compound; symmetry; case; method; remark; atomic volume [Å^3/atom]; expt.
rhombohedral CuF₃; R-3c; -; PBEsol; -; 11.9; -
monoclinic BaPtIn; C2/m; -; r2SCAN; -; 29.2; -
monoclinic Pb(N₃)Cl; P2₁/m; -; r2SCAN; -; 17.2; -
CrFeSi2; P21; -; r2SCAN; -; 11.6; -
V2CrP6; P6/mmm; -; MACE-MPA-0 (machine-learned potential); doubtful: it relaxed to a cell whose proportions differ from the given one's by over 8%; 13.7; -
27H-SiC; -; uniaxial [11-20] strain of -0.5%; MACE-MPA-0 (machine-learned potential); -; 10.5; unstrained SiC (R3m): volume 10.33 Å³/atom (diffraction)
CoPt3Se8; R-3m; -; r2SCAN+rVV10; -; 21.3; -
cubic Ba₂TiSnS₆; Fm-3m; -; LDA; -; 22.6; -
hexagonal Sr₂Zn₆Ga₃; P-62m; -; MACE-MPA-0 (machine-learned potential); -; 20.9; -
RbLi2InCl6; R-3; -; PBEsol; -; 27.3; -
Hf3Zr3B3N2; Cm; -; r2SCAN; -; 14.4; -
orthorhombic ordered GeS₀.₂₅Se₀.₇₅; Pmmm; -; r2SCAN; -; 21.6; -